With HSE06, we obtain for Ca2HgOsO6 (R3, rhombohedral) a sizes of the largest moments within atomic spheres (Os) of 0.81 μB and a sizes of the largest moments within atomic spheres (O) of 0.20 μB.

With r²SCAN shifted to the HSE06 gap, we obtain for Rb4IO5 (I4, tetragonal) a refractive index at long wavelengths of 1.77, an electronic permittivity of 3.13, a refractive index at 589 nm of 1.73, a birefringence at long wavelengths of 0.154, a birefringence at 589 nm of 0.104 and an onset of direct absorption at 1 per μm of 1.88 eV.

Calculations on RbNb3VCl11 (Pnma) with r²SCAN+U yield a field gradient Vzz (Rb) of -1.15 ×10²¹ V/m², a field gradient's asymmetry (Rb) of 0.51, a quadrupole coupling size (Rb) of 3.73 MHz, a highest NQR line (Rb) of 1.94 MHz, a field gradient Vzz (V) of 0.63 ×10²¹ V/m² and a field gradient's asymmetry (V) of 0.26.

Calculations on a (102)-oriented tetragonal Ru2Sn3 surface (outermost layer Sn, subsurface Sn and 2 Ru) with r²SCAN yield a work function of 4.3 eV.

Calculations on Rb2MnI6 (Fm-3m, cubic) with r²SCAN+U+rVV10 yield a formation energy of -1.0 eV/atom.

With r²SCAN+DMFT at 600 K with a fixed double counting, we obtain for VMo2Si2 (P4/mbm, tetragonal) (double counting: fixed, bands: r2scan, kelvin: 600) a magnetic ions' share of the states at the poorer edge of the gap by DMFT, taken as 0 if there is no gap or a wide band sets it of 0.00 %.

With HSE12s, we obtain for Cr2Pd3Pt5 (Pm, monoclinic) (spins ferromagnetic) (remark: doubtful: the cell isn't fully relaxed) a computed band gap of 0.0 eV.

With r²SCAN+rVV10, we obtain for a (10-10)-oriented GdIBr surface (P6_3mc, hexagonal) a surface energy of 0.5 J/m2.

With r²SCAN, we obtain for CsY(CO3)2 (C2/c, monoclinic) a field gradient Vzz (C) of 2.81 ×10²¹ V/m² and a field gradient's asymmetry (C) of 0.20.

Calculations on amorphous SiOxNy (N/(N+O) = 0.77) with r²SCAN+rVV10 (remark: a learned potential made the glass; this method failed its lab check; its conductivities tend to be low) yield a Allen-Feldman thermal conductivity at 300 K of 1.35 W/(m K) and a thermal diffusivity at 300 K of 0.664 mm²/s.

Calculations on V7S12 (C2/m, monoclinic) with r²SCAN+rVV10 yield a states at the Fermi level per eV per atom of its element (V 3d) of 0.70 and a states at the Fermi level per eV per atom of its element (S 3p) of 0.078.

With r²SCAN, we obtain for Ti4Pt2Ga5 (P2/m, monoclinic) a resistivity times mean free path along worst axis of 44.7 ×10⁻¹⁶ Ω m².

With r²SCAN, we obtain for Sc3GaO (Cmcm, orthorhombic) a field gradient Vzz (Ga) of 9.59 ×10²¹ V/m², a field gradient's asymmetry (Ga) of 0.35, a quadrupole coupling size (Ga) of 39.7 MHz, a highest NQR line (Ga) of 20.2 MHz, a field gradient Vzz (O) of 1.25 ×10²¹ V/m² and a field gradient's asymmetry (O) of 0.17.

With r²SCAN, we obtain for Mg5ZnIn2 (I4/mmm, tetragonal) an electrons per atom (filled shells, Zn 3d) of 10, a band centre from the Fermi level (filled shells, Zn 3d) of -7.39 eV, an electrons per atom (filled shells, In 5s) of 1.4, a band centre from the Fermi level (filled shells, In 5s) of -5.50 eV, an electrons per atom (filled shells, In 5p) of 2.9 and a band centre from the Fermi level (filled shells, In 5p) of -3.12 eV.

Calculations on NaBiSn2O6 (R3) with r²SCAN (remark: without LO-TO splitting) yield a highest zone-center phonon frequency of 736 cm-1.

With r²SCAN+U, we obtain for Cr9(PO4)8 (P-1, triclinic) a states at the Fermi level per eV per atom of its element (Cr 3d) of 1.04, a states at the Fermi level per eV per atom of its element (P 3p) of 0.008 and a states at the Fermi level per eV per atom of its element (O 2p) of 0.055.

With r²SCAN, we obtain for In2AlP3 (I-4m2, tetragonal) a quadrupole coupling size (Al) of 3.48 MHz and a highest NQR line (Al) of 1.04 MHz.

Calculations on H vacancy in K2LiAlH6 (R-3m) (site 18h at 0.14 0.86 0.46) with r²SCAN with HSE06 band edges yield a unpaired electrons (charge +1) of 0.00 and a unpaired electrons (charge 0) of 1.

With PBE, we obtain for Na2ZnSn2S6 (Fdd2) a volume of 27 Å³/atom. In experiments on Na2ZnSn2S6 (Fdd2), the volume is 25.28 Å³/atom (293 K, diffraction).

With r²SCAN, we obtain for the Sc 2p core level of ScZnIn2 (P4/mmm) (reference: scandium, in space group 194) a binding energy from the Fermi level of 398.58 eV, a binding energy shift of 0.28 eV, an initial state part of the shift of 0.26 eV and a screening part of the shift of 0.02 eV.

Calculations on Hf3BN2 (Cmcm, orthorhombic) with r²SCAN yield a formation energy of -1.5 eV/atom.

With r²SCAN, we obtain for Pd9Au2Zn (P4/mmm) a field gradient Vzz (Zn) of -0.32 ×10²¹ V/m², a field gradient's asymmetry (Zn) of 0.00, a quadrupole coupling size (Zn) of 0.941 MHz and a highest NQR line (Zn) of 0.282 MHz.

Calculations on Ag2BeGeO4 (Pc, monoclinic) (bands: hse06, direction: fastest, kelvin: 600, field: 100, length: 50, screening: 0.022) with ensemble Monte Carlo (on r²SCAN's valleys corrected by HSE06, with an input set by hand) (remark: with an input chosen by hand) yield a mean velocity of electrons over their first 50 nm at 100 kV/cm and 600 K of 1.60 10⁷ cm/s and an electron mobility along the field by Monte Carlo at 600 K of 280 cm²/(V s).

With r²SCAN, we obtain for TaMoCo4 (P-3m1, trigonal) a density of 11.3 g/cm³.

With r²SCAN+U, with HSE06's ε∞, we obtain for SrMn(CO3)2 (R-3, rhombohedral) a static dielectric constant of 11.

Calculations on CuTiF6 (C2/c, monoclinic) with r²SCAN yield a mean electron effective mass of 20.00 m_e.

Calculations on Y6Se3S2 (R-3m, rhombohedral) with HSE06 yield a computed band gap of 0.0 eV.

With r²SCAN+rVV10, we obtain for Hf2PS2 (R-3m, rhombohedral) a bulk modulus of 53 GPa.

With r²SCAN, we obtain for TiMnSi4 (P2, monoclinic) a plasma frequency of 1.83 eV, a rms Fermi velocity of 2.14 ×10⁵ m/s, a resistivity times mean free path of 33.5 ×10⁻¹⁶ Ω m², a lowest plasma frequency of 1.51 eV, a highest plasma frequency of 2.29 eV and a resistivity times mean free path along best axis of 21.5 ×10⁻¹⁶ Ω m².

Calculations on a (001)-oriented Ra3Pb2O3 surface (P4/nmm, tetragonal) with r²SCAN yield an adsorption energy of whole H2 in r2SCAN of -0.10 eV.

With r²SCAN+rVV10, we obtain for Ba3As2O (Pbam, orthorhombic) a bulk over shear modulus of 1.72, a longitudinal sound speed of 3.59 km/s, a transverse sound speed of 2.05 km/s, a mean sound speed of 2.28 km/s, a Debye temperature of 222 K and a minimum lattice thermal conductivity of 0.46 W/(m K).

With r²SCAN, we obtain for a crystalline AlTi electrode on a-ZrO2, with 7 interfacial O atoms per nm² (remark: a learned potential made the glass; this method failed its lab check) an effective work function of 3.642 eV.